We ran r2SCAN+rVV10 on P63/mmc Mg(0001) on Pm-3m FeNi3(111) and found that its work of separation is 2.74 J/m², its shortest distance across is 2.47 Å and its contact potential is -1.25 eV.

When a sulfur vacancy (V(S)) in monoclinic Ag2Al2SeS3 (C2) (multiplicity 4, Wyckoff letter c, fractional position 0.25, 0.27, 0.7) is calculated with DD-RSH-CAM, the transition level above valence band (+2/0) is 1.46 eV, the transition level below conduction band (+2/0) is 2.11 eV, the transition level above valence band (0/-1) is 2.95 eV, the transition level below conduction band (0/-1) is 0.62 eV, the transition level above valence band (-1/-2) is 3.51 eV and the transition level below conduction band (-1/-2) is 0.06 eV.

We ran r2SCAN+rVV10 on rhombohedral BaBe2SnCl8 (R-3) and found that its electrons per atom (filled shells, Ba 5p) is 6.0, its band centre from the valence band top (filled shells, Ba 5p) is -11.94 eV, its electrons per atom (filled shells, Sn 5s) is 1.9, its band centre from the valence band top (filled shells, Sn 5s) is -4.31 eV, its electrons per atom (filled shells, Sn 5p) is 1.2 and its electrons per atom (filled shells, Cl 3p) is 5.5.

We ran HSEsol on α-iron disilicide and found that its volume is 11.8 Å³/atom. When it is measured, the volume is 12.88 Å³/atom (diffraction).

When tetragonal CsKCaH4 (I4mm) is calculated with r²SCAN, the hole mass (in the ab plane) is 1.3 m_e and the hole mass (along c) is 6.6 m_e.

We ran HSE on sulfur substituting for chlorine (S(Cl)) in orthorhombic BaSbO2Cl (Cmcm) and found that its transition level above valence band (+1/-1) is 1.23 eV and its transition level below conduction band (+1/-1) is 2.75 eV.

We ran r2SCAN with HSE06 band edges on La on Zr's site in ZrO2 (P42/nmc) and found that its unpaired electrons (charge +1) is 0.00, its unpaired electrons (charge 0) is 1 and its unpaired electrons (charge -1) is 0.00.

We ran r²SCAN on orthorhombic Co4Rh3Pt (Fmm2) and found that its shear modulus is 112 GPa and its Young's modulus is 290 GPa.